When Hf2FeIr (P4/mmm, no. 123) is calculated with r2SCAN meta-GGA, the Hf 5d PDOS at EF (states/eV/Hf atom) is 0.34, the Fe 3d PDOS at EF (states/eV/Fe atom) is 0.35 and the Ir 5d PDOS at EF (states/eV/Ir atom) is 0.42.

When Y2NbRu2 (Fdd2, no. 43) is calculated with r2SCAN meta-GGA, the Allen-Dynes logarithmic average frequency ωln calculated with the r2SCAN functional is 10.9 meV, the clean-limit London penetration depth (r2SCAN) is 116 nm, the clean-limit coherence length is 25 nm, the superconducting gap variation over the Fermi surface (r2SCAN) is 30 % and the λ⟨ω²⟩ (r2SCAN) is 157 meV².

We ran r2SCAN meta-GGA on Nd4Si3S12 (R3c, no. 161) (at 600 kelvin) and found that its frequency at which the normalised accumulated lattice thermal conductivity for 100 nm crystallites reaches 50% is 42 1/cm and its frequency at which the normalised accumulated lattice thermal conductivity for 100 nm crystallites reaches 90% is 148 1/cm.

We ran r2SCAN meta-GGA on In2Ga5N4As3 (Cm) and found that its formation energy from the elements is -0.2 eV atom⁻¹.

When Zr4Ir (I4/m, no. 87) is calculated with r2SCAN meta-GGA, the worst-axis resistivity scaling figure of merit ρ0 × λ is 15.4 ×10⁻¹⁶ Ω m².

We ran DFT (PBEsol) on Sn4CdS3Se2 (I4mm, no. 107) (constrained to the Pb4CdS3Se2 lattice) and found that its min. optical phonon freq. at Γ (imag. as negative) is -90.18 1/cm.

We ran DFT (PBEsol) on the Rh2Cu5 (001) surface (C2/c, no. 15) (t_film = 10.0 Å) and found that its density of states within about 0.2 eV of the Fermi energy is 1.079 states/eV per atom.

When Nb5Ga (P2/m, no. 10) (ε_[100] = +1.5%, uniaxial) is calculated with r2SCAN meta-GGA, the min. optical phonon freq. at Γ (imag. as negative) is 95.75 1/cm.

When BiNb2O6 (R3, no. 146) is calculated with r2SCAN meta-GGA, the volumetric mass density is 6.50 g cm⁻³, the E_coh per atom is 5.93 eV atom⁻¹ and the total density of states (TDOS) at EF is 0.332 per eV per atom.

We ran DFT-LDA on UPSe (P4/nmm, no. 129) and found that its magnetic moment per atom is 0.6 μ_B/atom. As measured, UPSe (I4/mmm) has a saturation moment per atom of 0.3433 μB (5 K, spontaneous moment from easy-axis magnetisation).

When PrCrB4 (Pbam) is calculated with r2SCAN meta-GGA, the bulk modulus B0 is 187 GPa.

When BaSrGa3 (Cmcm, no. 63) is calculated with r2SCAN meta-GGA, the magnetic moment per atom is 0.0 μ_B/atom.

When a nitrogen atom occupying an oxygen lattice site in dibarium trisilicate (P21, no. 4) (2a (0.5, 0.36, 0.71)) is calculated with r²SCAN with HSE06 band edges, the (+/0) CTL above the VBM is 0.06 eV, the (+/0) CTL below the CBM is 6.22 eV, the (0/−) CTL above the VBM is 2.17 eV and the (0/−) CTL below the CBM is 4.12 eV.

When Fe2Ni9Au (P4/mmm) is calculated with r2SCAN meta-GGA, the bulk modulus B0 is 206 GPa.

When La2PdAu3Ge4 (P4mm) is calculated with r2SCAN meta-GGA, the electronic density of states at the Fermi level N(EF) is 0.39 per eV per atom.

When SbRhF6 (R-3) is calculated with HSE06+BSE, the lowest bright exciton energy is 3.082 eV.